crystal; symmetry; system; method; remark; result; experimental value
BaHgSe₂; Pmc2₁; Ba antisite on the Hg site, site 2b at 0.5 0.14 0.51; r2SCAN+rVV10 with HSE06 band edges; -; FWHM at room temperature of the luminescence from electron capture by a centre of charge +1 0.41 eV; -
LiBa₂ReN₄; P2₁/m; Re vacancy defect, in the growth that favours it most; r2SCAN with HSE06 band edges; -; "defect formation energy at the valence band maximum (q = +3) -1.94 eV; defect formation energy at the valence band maximum (q = 0) 3.37 eV"; -
C₇H₆MnN₄O₂; P2₁/c; -; r2SCAN+rVV10; -; "distance to the convex hull 226 meV atom⁻¹; cohesion energy 5.08 eV per atom; D_calc 2.04 g/cm^3"; -
Li3NbO4; I4/mmm; -; DFT-PBEsol; -; K0 116 GPa; -
Hf₂SnO₅; P1̄; -; r2SCAN+rVV10; -; average volume per atom 13 Å3/atom; -
ordered LaCuGe₀.₅Si₀.₅; P6̄m2; -; DFT-r2SCAN; -; ρ(300 K) 56 μΩ-cm; -
Sr₂Cu₅Zn₄; Fmmm; -; DFT-r2SCAN; -; "400–700 nm absorption cross section per volume of a sphere in water in the small-particle limit 30 μm²/μm³; 700–1350 nm absorption cross section per volume of a sphere in water in the small-particle limit 3.8 μm²/μm³"; -
sapphire (Al₂O₃); -; Mg replacing Al paired with C replacing Al; DFT-HSE06; "C_Al–Mg_Al(-6) can rearrange into a lower defect; C_Al–Mg_Al(-6) has rearranged away from the named sites; the host may rearrange around C_Al–Mg_Al(-6); some electrons of C_Al–Mg_Al(-6) may be the host's own; C_Al–Mg_Al(-6) may not be converged; shallow levels aren't counted"; lowest stable net charge -6 e; -
SrNi₅As₃; Cmcm; -; DFT-r2SCAN; -; "shear elastic modulus 56.5 GPa; Young's modulus E 149 GPa; lateral contraction ratio ν 0.31; D_calc 7.50 g/cm^3; B 132 GPa; universal anisotropy index A^U 0.34"; -
WO₂IBr; Cc; -; r2SCAN+rVV10; -; "distance to the convex hull 0.0 meV atom⁻¹; cohesion energy 4.87 eV per atom; D_calc 6.03 g/cm^3; ΔHf (incl. SOC) -1.448 eV per atom"; -
blue gold (AuIn₂); -; -; B3LYP; -; average volume per atom 26 Å3/atom; volume 22.91 Å³/atom (diffraction)
CsSbF₄; C2; -; DD-r2SCANH; -; theoretical direct band gap 7.973 eV; -